{"compound": "orthorhombic La-Mg-Cu compound LaMg₂Cu", "space_group": "No. 63", "method": "r2SCAN", "volume per atom [Å³ per atom]": 23.4}
{"compound": "La3NiPt", "space_group": "P21/m", "method": "r2SCAN", "shear modulus [GPa]": 14.5, "elastic modulus [GPa]": 38.9, "ν": 0.35, "mass per unit volume [g/cm3]": 8.22, "B [GPa]": 38.1, "universal anisotropy index A^U": 1.3}
{"compound": "CoGaAl2", "space_group": "Cmcm", "method": "r2SCAN", "volume-normalised absorption cross-section of a small spherical particle in water over 400–700 nm [μm²/μm³]": 7.5, "volume-normalised absorption cross-section of a small spherical particle in water over 700–1350 nm [μm²/μm³]": 3.6}
{"compound": "monoclinic BiS₂ (bismuth sulfide)", "space_group": "No. 12", "system": "small electron polaron", "method": "r²SCAN+rVV10", "remark": "no self-trapped carrier was found", "polaron binding energy [eV]": 0.00}
{"compound": "triclinic C₁₄H₁₃AgN₂O₁₀", "space_group": "No. 2", "method": "r²SCAN+rVV10", "main component Vzz of the EFG tensor at Ag [×10²¹ V/m²]": -13.1, "EFG asymmetry parameter η at the Ag site": 0.94}
{"compound": "Pd6Si5", "space_group": "P21/m", "system": "neutral Si vacancy, site 2e at 0.06 0.25 0.44, Si-rich", "method": "r2SCAN", "ΔEf without atomic relaxation [eV]": 1.34, "change in net magnetic moment [μB]": 0.0}
{"compound": "orthorhombic Sr-Pd-Sn compound SrPdSn₆", "space_group": "No. 38", "method": "r2SCAN", "remark": "metallic, and in good metals electrons carry most of the heat", "B/G ratio": 2.75, "longitudinal sound velocity [km s⁻¹]": 3.08, "sound velocity vT (shear mode) [km s⁻¹]": 1.53, "mean sound speed [km s⁻¹]": 1.71, "Debye temperature TD [K]": 170, "minimum lattice contribution to the thermal conductivity [W/m-K]": 0.38}
{"compound": "ilmenite-type CaSnO₃", "system": "(0001) biaxial strain, ε = -4.5%", "method": "TASK", "effective mass of electrons [m_e]": 0.50}
{"compound": "AgAu2F8", "space_group": "P21/c", "method": "r2SCAN", "B/G ratio": 2.07, "longitudinal sound velocity [km s⁻¹]": 2.38, "sound velocity vT (shear mode) [km s⁻¹]": 1.29, "mean sound speed [km s⁻¹]": 1.44, "Debye temperature TD [K]": 176, "minimum lattice contribution to the thermal conductivity [W/m-K]": 0.47}
{"compound": "rhombohedral Nb-Ru-Co compound Nb₂Ru₃Co", "space_group": "No. 166", "method": "MACE-MPA-0 (machine-learned potential)", "VRH shear modulus G [GPa]": 51.74, "Hill Young's modulus EH [GPa]": 144.6, "elastic tensor component C11 [GPa]": 325.4, "elastic tensor component C12 [GPa]": 217.3, "elastic tensor component C13 [GPa]": 181.7, "elastic tensor component C33 [GPa]": 306.8}
{"compound": "monoclinic AgCrP₂S₆", "space_group": "No. 13", "method": "r²SCAN+rVV10 shifted to the HSE06 gap", "theoretical onset–gap separation (E_onset − E_gap) [eV]": 0.13, "lowest photon energy with direct absorption coefficient α_dir ≥ 10 μm⁻¹ [eV]": 2.45, "589 nm absorption coefficient due to k-conserving transitions [per μm]": 0.00, "ideal solar conversion efficiency of a 0.5 micron thick PV cell without phonon-assisted absorption [%]": 14.3}
{"compound": "monoclinic Ba-Au-Sn compound BaAuSn₂", "space_group": "No. 15", "method": "r2SCAN", "theoretical energy gap including spin-orbit interaction [eV]": 0.00}
{"compound": "monoclinic Ca₂GaIrO₆ (calcium gallium iridium oxide)", "space_group": "No. 12", "method": "r2SCAN", "11 component of the elastic stiffness tensor in Voigt notation [GPa]": 277, "12 component of the elastic stiffness tensor in Voigt notation [GPa]": 123, "13 component of the elastic stiffness tensor in Voigt notation [GPa]": 167, "22 component of the elastic stiffness tensor in Voigt notation [GPa]": 282, "23 component of the elastic stiffness tensor in Voigt notation [GPa]": 121, "33 component of the elastic stiffness tensor in Voigt notation [GPa]": 286}
{"compound": "tetragonal Sr-Sc-Ni compound SrSc₂Ni₃", "space_group": "No. 123", "method": "r2SCAN", "(ρλ)_max (worst transport axis) [×10⁻¹⁶ Ω m²]": 13.7}
{"compound": "Sr2ZnO2I2", "space_group": "I4/mmm", "system": "sheet, 3 layers", "method": "r²SCAN+D4", "VBM depth below vacuum [eV]": 5.45}
{"compound": "monoclinic La-Ir compound La₅Ir₂", "space_group": "No. 15", "system": "single phosphorus impurity atom", "method": "r2SCAN", "remark": "it replaces Ir", "heat of solution ΔH_sol at the solubility limit [eV]": 0.49, "relaxation volume ΔV_rel [Å³ per solute atom]": 2.0}
{"compound": "huntite-type NdGa₃(BO₃)₄", "system": "boron vacancy, crystallographic site 9e at (0.44, 0, 0.5), synthesis conditions most favoring the defect", "method": "r²SCAN with HSE06 band edges", "formation energy E_f of the defect with charge -3 for a Fermi level at the top of the valence band [eV]": 12.17}
{"compound": "NiAs-type PtSn", "space_group": "No. 194", "system": "neutral platinum vacancy, platinum-rich environment", "method": "r2SCAN", "ΔEf without atomic relaxation [eV]": 1.67, "change in net magnetic moment [μB]": 0.0}
{"compound": "tetragonal Y-Mg-Bi compound Y₂MgBi", "space_group": "No. 123", "method": "r²SCAN+rVV10", "unscreened plasma energy of the conduction electrons [eV]": 2.15, "minimum unscreened plasma energy over polarizations [eV]": 1.69, "lowest plasmon energy ħω_pl [eV]": 13.25, "solar absorptance αs (opaque) [%]": 49, "T_lum (film thickness 10 nm) [%]": 21, "hyperbolic bandwidth [eV]": 0.00}
{"compound": "orthorhombic Sr₂Cd₂SbAsF₂", "space_group": "No. 51", "method": "derived from HSE06 and from an estimate of the branch point (r²SCAN+rVV10)", "shifted BPE referenced to the top of the valence band [eV]": -0.17}
{"compound": "uzonite (As₄S₅)", "method": "HSE06", "theoretical direct band gap [eV]": 2.80, "theoretical energy gap including spin-orbit interaction [eV]": 2.52}
{"compound": "P2Se", "space_group": "P21/m", "system": "at 600 K", "method": "r²SCAN+rVV10", "frequency ω at which the normalized cumulative κL reaches 50% [cm^-1]": 62, "frequency ω at which the normalized cumulative κL reaches 90% [cm^-1]": 191}
{"compound": "cubic perovskite BaZrO₃", "method": "r²SCAN, harmonic", "remark": "without LO-TO splitting", "maximum zone-center phonon frequency (no LO-TO splitting) [cm^-1]": 495, "measured": "highest zone-centre phonon 516 cm⁻¹ (cubic perovskite, single crystal, infrared reflectivity with Kramers-Kronig analysis)"}
{"compound": "triclinic AgGaSi₃H₂Cl₃", "space_group": "No. 2", "method": "a search for surface states (r²SCAN)", "theoretical in-gap extent of unoccupied surface states below the bulk CBM [eV]": 0.00, "theoretical in-gap extent of occupied surface states above the bulk VBM [eV]": 0.00, "theoretical energy range of the band gap covered by surface states [eV]": 0.00}